Simulation summary

With PBE, we obtain for AgW₄Ta₃ in Pm, No. 6 (at 15 GPa) a density of states within about 0.2 eV of the Fermi level of 0.673 states/eV per atom. With r²SCAN, we obtain for Ti₂PbSrO₆ in R3, No. 146 an electronic permittivity by r2SCAN of 6.07. With r²SCAN, we obtain for Na₃ScB₂O₆ in P1̄, No. 2 an energy above competing phases of 7 meV/atom. Calculations on LiCaLaN2 in P3m1 with r²SCAN+rVV10 (remark: without LO-TO splitting) yield a highest zone-center phonon frequency of 521 cm⁻¹. With isotropic Eliashberg theory in PBEsol, we obtain for Ti2InN in P63/mmc a superconducting temperature by isotropic Eliashberg theory of 0.5 K. As measured, it has a superconducting temperature of 7.3 K (Cr2AlC type, polycrystal, resistivity). With r²SCAN, we obtain for Ir₃LaB₂ in P6/mmm, No. 191 a density of 14.70 g/cm³, an energy above competing phases of 31 meV/atom, a cohesive energy of 6.99 eV/atom and a states at Fermi level of 0.31 per eV per atom. Calculations on OsFePb₂O₆ in P1̄, No. 2 with r²SCAN+U yield a largest atomic moment of 3.95 μB, a magnetisation of 0.00 T and a lead of parallel spins over the best other order of -125 meV per magnetic atom. Calculations on SnGaSrH in P3m1, No. 156 (+4.5% uniaxial strain along [0001], other dimensions held) with PBEsol yield an energy relative to the unstrained cell of 6.636 meV/atom and a uniaxial stress, positive in tension of 2.195 GPa. With r²SCAN, we obtain for Ni₄MgTbH₄ in Pmn2₁, No. 31 a density of 7.29 g/cm³, an energy above competing phases of 58 meV/atom and a states at Fermi level of 0.19 per eV per atom. Calculations on CuRuMo₂ in P4mm, No. 99 with WC yield a density of states within about 0.2 eV of the Fermi level of 1.032 states/eV per atom and a mean Fermi velocity of 2.499 10⁵ m/s. Calculations on CsNaPdP2 in Cmcm with r²SCAN+rVV10 yield a density of 3.96 g/cm³, an energy above competing phases of 68 meV/atom and a cohesive energy of 3.24 eV/atom. Calculations on VTa₂N₃ in P6̄m2, No. 187 with AM05+SOC (remark: doubtful) yield a density of states within about 0.2 eV of the Fermi level of 0.073 states/eV per atom. With r²SCAN+rVV10, we obtain for AuI in Pmma (no spin) a volume of 40.7 Å³ per atom. Experiment gives AuI (P42/ncm) a volume of 32.48 Å³/atom (diffraction). With LAK, we obtain for GeSSe in P3m1, No. 156 a mean electron effective mass of 0.34 electron masses. Calculations on Na₂SO₄·H₂O in P1, No. 1 with PBEsol yield a largest longitudinal piezoelectric stress coefficient of 0.25 C/m², a largest longitudinal piezoelectric strain coefficient of 10.7 pC/N, a largest longitudinal piezoelectric voltage coefficient of 227.2 mV m/N, a largest piezoelectric shear coefficient of 23.2 pC/N, a hydrostatic piezoelectric coefficient of 2.6 pC/N and a largest coupling of a longitudinal thickness vibration of 3.9 %. With rSCAN, we obtain for GaAl2N3 in P3m1 (-1% biaxial strain in the (0001) plane) a computed band gap of 3.56 eV. Experiment gives GaAl2N3 (alloy, P63mc) a band gap of 4.87 eV (film, optical transmittance and reflectance). Calculations on ZnNa₄P₂ in R3̄m, No. 166 with r²SCAN+rVV10 yield a formation energy of -0.49 eV per atom. With r²SCAN+U, we obtain for RuFeI₆ in P3̄1m, No. 162 a largest atomic moment of 3.85 μB, a magnetisation of 0.00 T and a lead of parallel spins over the best other order of -5 meV per magnetic atom. Calculations on MgCs₂Br₄ in I4/mmm, No. 139 with r²SCAN+rVV10 yield a density of 4.03 g/cm³, an energy above competing phases of 14 meV/atom and a cohesive energy of 3.27 eV/atom. With r²SCAN, we obtain for V₂TaN₃ in P6̄m2, No. 187 a formation energy of -1.29 eV per atom. Calculations on cubic diamond (carbon) (+1% biaxial strain in the (001) plane) with GW (G0W0 from PBEsol) yield a computed band gap of 5.03 eV. When unstrained C (diamond, Fd-3m) is measured, the band gap is 5.4 eV (0 K). Calculations on Li₁₂KCsS₇ in P6̄, No. 174 with r²SCAN yield a net magnetic moment of 0.00 μB per atom. With PBE, we obtain for Sc2ZrO4S in P63/mmc a net magnetic moment of 0.00 μB per atom. With r²SCAN, we obtain for Fe₃Mn₅K₄As₈ in C222, No. 21 a formation energy of -0.54 eV per atom.